LiCaAlF6 (LiCAF) / vdW-DF2 / heat of formation: -3.91 eV atom⁻¹
Mg4N2Se (space group Cmcm) / DFT-LDA (remark: doubtful: it includes the strain energy of another functional's geometry) / heat of formation: -1.12 eV atom⁻¹
Nb5W2 (space group I4/mmm) / r2SCAN meta-GGA / heat of formation: -0.01 eV atom⁻¹
Be1 Cu2 Pb1 Se4 (space group Ama2, orthorhombic) / HSE06 hybrid DFT (remark: doubtful: it includes the strain energy of another functional's geometry) / heat of formation: -0.40 eV atom⁻¹
Nb5 Ru1 (space group P4/mmm, tetragonal) / RPA@r2SCAN / heat of formation: -0.16 eV atom⁻¹
Be1 O1 (space group I4/m, tetragonal) / r2SCAN meta-GGA / heat of formation: -2.87 eV atom⁻¹; vs expt.: Be1 O1 (P63mc): formation enthalpy -142 kcal/mol
H1 O3 Se1 Tl1 (space group P-1, triclinic) / r2SCAN meta-GGA / heat of formation: -0.91 eV atom⁻¹
Cu4BeSi2S7 (space group Cc) / HSE06 hybrid DFT / heat of formation: -0.66 eV atom⁻¹
Co4 In3 Zn1 (space group P4/mmm, tetragonal) / PET-OMat-S (machine-learned potential) / heat of formation: 0.11 eV atom⁻¹
F9 Na2 Pu1 Rb3 (space group P-3m1, trigonal) / r2SCAN meta-GGA / heat of formation: -3.26 eV atom⁻¹
Ag2 O5 Sc2 Se2 Sr3 (space group I4/mmm, tetragonal) / SevenNet-l3i5 (machine-learned potential) / heat of formation: -2.38 eV atom⁻¹
CoRu3 (space group P63/mmc) / r2SCAN meta-GGA / heat of formation: 0.13 eV atom⁻¹
Ba6 I3 Rh1 Se2 (space group C2/m, monoclinic) / r2SCAN+rVV10 / heat of formation: -1.67 eV atom⁻¹
Hf1 Mg2 Sc2 (space group I4/mmm, tetragonal) / r2SCAN meta-GGA / heat of formation: -0.03 eV atom⁻¹
S2 Se1 Te3 Zn6 (space group P1, triclinic) / SevenNet-l3i5+D3(BJ) (machine-learned potential) / heat of formation: -0.57 eV atom⁻¹
Al2 Fe6 Ga3 In1 (space group Cm, monoclinic) / DFT (PBEsol) / heat of formation: -0.07 eV atom⁻¹
K8 O1 Se3 (space group I4/mmm, tetragonal) / SCAN / heat of formation: -1.21 eV atom⁻¹
Cd1 La2 O6 Pd1 (space group P21/c, monoclinic) / r2SCAN meta-GGA / heat of formation: -2.33 eV atom⁻¹
Pt8Al21 (space group I41/a) / r2SCAN meta-GGA / heat of formation: -0.81 eV atom⁻¹; vs expt.: formation enthalpy -2088 kJ/mol, or -0.7462 eV/atom (quoted from the de Boer and Pretorius compilations)
In1 O1 Sc3 (space group Pm-3m, cubic) / WC / heat of formation: -1.59 eV atom⁻¹
ZnGe2S2Br2 (space group Pm) / r2SCAN meta-GGA / heat of formation: -0.55 eV atom⁻¹
Ti3SiC2 (space group P63/mmc) / r2SCAN meta-GGA / heat of formation: -0.93 eV atom⁻¹
Ga4 O8 Pb1 (space group C2/m, monoclinic) / r2SCAN+rVV10 / heat of formation: -1.85 eV atom⁻¹
Ag1 Nb1 O5 Ti1 (space group P21/c, monoclinic) / r2SCAN meta-GGA / heat of formation: -2.52 eV atom⁻¹
ordered BaS0.75Se0.25 (space group Pm-3m, cubic) / PET-MAD-S 1.6+D3(BJ) (machine-learned potential) / heat of formation: -2.52 eV atom⁻¹
alpha-alane (AlH3) / r2SCAN meta-GGA / heat of formation: -0.07 eV atom⁻¹; vs expt.: formation enthalpy -12 kJ/mol (298 K, calorimetry)
Sr3TaN3 (space group Cmcm) / DFT (PBEsol) / heat of formation: -0.99 eV atom⁻¹
Al1 Cs1 O8 S2 (space group P-3m1, trigonal) / r2SCAN meta-GGA / heat of formation: -2.03 eV atom⁻¹
Cr6 Ga6 Hf1 (space group Imm2, orthorhombic) / r2SCAN meta-GGA / heat of formation: -0.10 eV atom⁻¹
N2 Ta1 Zr3 (space group Cmcm, orthorhombic) / r2SCAN meta-GGA / heat of formation: -1.26 eV atom⁻¹
N1 Ta1 (space group P63/mmc, hexagonal) / WC (remark: doubtful: it includes the strain energy of another functional's geometry) / heat of formation: -1.25 eV atom⁻¹; vs expt.: N1 Ta1 (phase not stated): formation enthalpy -252.3 kJ/mol, or -1.307 eV/atom (298 K)
Ni2 Ru1 Sc6 (space group Immm, orthorhombic) / r2SCAN meta-GGA / heat of formation: -0.37 eV atom⁻¹